[r2SCAN+U] NiPtHfO6 in P42nm, at 300 K: median mean free path (MFP) of heat-conducting phonons = 47 nm, median phonon group velocity (heat-carrying modes) = 2.5 km s⁻¹, median relaxation time of heat-carrying phonons = 17 ps
[r2SCAN+rVV10] Cu2HgSnTe2S2 in C2 (remark: may be too low, without LO-TO splitting): upper limit of the phonon spectrum = 321 1/cm
[r²SCAN] tetragonal B₂CNi₂Pr in I4/mmm, No. 139: bulk resistivity at room temperature = 16.0 micro-ohm cm [expt.: resistivity = 33 μΩ cm (single crystal, in the basal plane, 295 K, dc four-probe)]
[r2SCAN+rVV10] tetragonal CuGaTe₄Zn₂ in I4̄2m, No. 121: bulk/shear modulus ratio = 2.06, longitudinal speed of sound = 3.93 km s⁻¹, shear wave velocity = 2.13 km s⁻¹, vm = 2.38 km s⁻¹, TD = 235 K, minimal lattice thermal conductivity (k_min) = 0.50 W m⁻¹ K⁻¹
[HSE] triclinic BiNbO₄, O interstitial (Oᵢ) (remark: further charges may be stable): (0/−2) transition level above the valence band = 1.38 eV, (0/−2) transition level below the conduction band = 2.47 eV
[r²SCAN] orthorhombic AuBa₂In₄Pt in Amm2, No. 38: Fermi-level density of states g(EF) in the presence of SOC = 0.52 per eV per atom
[r²SCAN] trigonal Np₂O₉Rb₃Sr in P3̄m1, No. 164: Fermi-level density of states g(EF) in the presence of SOC = 0.74 per eV per atom
[r²SCAN] rhombohedral Ag₆F₁₂Pb in R3̄, No. 148: μ_0M_s = 0.080 T, P(EF) = -100 %
[r²SCAN] orthorhombic Ge₂RbSr in Cmcm, No. 63: enthalpy of formation = -0.46 eV per atom
[r²SCAN] orthorhombic Ca₅MoN₅ (001) surface in Pbcm, No. 57, outermost layer a half-occupied layer of Ca, subsurface N, Ca₂MoN₃, N and 3 Ca: mean in-plane tensile surface stress = 0.5 N/m
[r²SCAN] trigonal F₆MgSn in P312, No. 149: bulk modulus B0 = 53 GPa
[r2SCAN+U] CrMoO4 in I41md: Curie temperature TC = 213 K, molecular-field ordering temperature = 301 K, Curie-Weiss temperature θCW = 206 K, magnon band width = 181 meV, spin-wave exchange stiffness D = 132 meV Å², exchange stiffness = 3.3 pJ/m
[PET-OMat-S (machine-learned potential)] orthorhombic AlGaIn₂Sc₈ in Imm2, No. 44, under biaxial strain of +4.5% in the (100) plane, other dimensions fixed: elastic strain energy = 38.14 meV per atom, average in-plane normal stress (+ tensile, − compressive) = 5.492 GPa
[r²SCAN] monoclinic Cu₂IrO₅ (132) surface in C2/c, No. 15, outermost layer Cu₀.₅O (out of Cu₂IrO₅), subsurface Cu₁.₅IrO₄ (out of Cu₂IrO₅) and Cu₂IrO₅: μ_loc (topmost Cu atoms) = 0.02 μ_B
[r2SCAN+rVV10] Ni2In-type Rb₂S: average Bader volume of Rb = 26.9 Å3, average Bader volume of S = 41.2 Å3
[r2SCAN+U] Zn11Mn6Fe6O32 in R32: bulk modulus B0 = 176 GPa